DFT results

ZnCN2 (I-42d) by r²SCAN → mean atomic volume 13.1 Å^3/atom [experiment: volume 13.16 Å³/atom (293 K, diffraction)]
TiNb5W2Co4 (I4/mmm, tetragonal) by r²SCAN → mean atomic volume 15.3 Å^3/atom
ZnGeO3 (Amm2, orthorhombic), +3% uniaxial strain parallel to [010] by GGA-PBEsol → mean atomic volume 14.4 Å^3/atom
InGa5BAs7 (R3m, rhombohedral), +1.5% uniaxial strain parallel to [0001] by PET-OMAD-S+D3(BJ) (machine-learned potential) → mean atomic volume 21.6 Å^3/atom
CsRbSrH4 (Cmcm, orthorhombic) by PET-OMat-S (machine-learned potential) → mean atomic volume 25.6 Å^3/atom
RuTi4Al5 (P4/mmm, tetragonal) by PET-MAD-S 1.6 (machine-learned potential) → mean atomic volume 15.7 Å^3/atom
NiPd3 (P4/mmm, tetragonal) by r²SCAN → mean atomic volume 13.9 Å^3/atom
NiZn3 (I4/mmm, tetragonal) by r²SCAN → mean atomic volume 12.6 Å^3/atom
ordered GaAs0.4Sb0.6 (Imm2, orthorhombic) by LDA → mean atomic volume 25.5 Å^3/atom
Ca4N2ClI (R-3m, rhombohedral) by r²SCAN → mean atomic volume 20.9 Å^3/atom
PtNiF2 (R-3m, rhombohedral), (0001) in-plane biaxial strain of +1.2% by r2SCAN+rVV10 → mean atomic volume 14.3 Å^3/atom
Pb2Ge3C (Cm, monoclinic), under an applied pressure of 4 GPa by PET-OMAD-S (machine-learned potential) → mean atomic volume 22.4 Å^3/atom
KNiSbBr2Cl4 (C2, monoclinic) by PET-OMat-S (machine-learned potential) → mean atomic volume 31.2 Å^3/atom
Fe5Ga2Si (I4/mmm, tetragonal), (001) in-plane biaxial strain of +1.5% by SevenNet-0 (machine-learned potential) → mean atomic volume 11.8 Å^3/atom
TiWN2 (P63/mmc) by r²SCAN → mean atomic volume 9.8 Å^3/atom
ZrMnSi2 (Immm, orthorhombic) by r²SCAN → mean atomic volume 14.8 Å^3/atom [experiment: volume 14.72 Å³/atom (diffraction)]
In2S2Te (Immm, orthorhombic) by r²SCAN → mean atomic volume 27.4 Å^3/atom
Bi2SbS2 (C2/m, monoclinic), (001) in-plane biaxial strain of +3% by GGA-PBEsol → mean atomic volume 27.6 Å^3/atom
La6PtAu5 (Immm, orthorhombic) by r²SCAN → mean atomic volume 26.4 Å^3/atom
CoNiSb6 (C2/m) by r²SCAN → mean atomic volume 23.7 Å^3/atom
NiSi2P3 (Imm2) by MACE-MPA-0 (machine-learned potential) → mean atomic volume 17.2 Å^3/atom
Mg2SbCl (I-42d, tetragonal) by r2SCAN+rVV10 → mean atomic volume 29.3 Å^3/atom
KNiO6I (P312) by PET-OMat-S (machine-learned potential) → mean atomic volume 15.0 Å^3/atom
La2YBiTe2 (Imm2, orthorhombic), +2.4% uniaxial strain parallel to [001] by PET-OMat-S (machine-learned potential) → mean atomic volume 33.6 Å^3/atom
In4Al3P6Sb (Cm) by PET-OMAD-S (machine-learned potential) → mean atomic volume 24.2 Å^3/atom
C14H8S2 (P21/c, monoclinic) by r2SCAN+rVV10 → mean atomic volume 10.7 Å^3/atom [experiment: volume 11.53 Å³/atom (293 K, diffraction)]
AuGe2O3(BO3) (P31m) by r²SCAN → mean atomic volume 12.1 Å^3/atom
Ag5PtCl12 (P-1, triclinic) by r2SCAN+rVV10 → mean atomic volume 22.8 Å^3/atom
Na3AgO2 (Ibam, orthorhombic) by r2SCAN+rVV10 → mean atomic volume 14.2 Å^3/atom [experiment: volume 14.68 Å³/atom (diffraction)]
Ba2ZnH6 (P-3m1), +2.4% biaxial strain in the (0001) plane by PET-MAD-S 1.6+D3(BJ) (machine-learned potential) → mean atomic volume 13.5 Å^3/atom
Fe3Ru2Pt4Ni3 (P2/m) by PET-OMat-S (machine-learned potential) (remark: not the ground state) → mean atomic volume 13.2 Å^3/atom
Li5URh6 (Cmmm, orthorhombic) by r²SCAN → mean atomic volume 13.3 Å^3/atom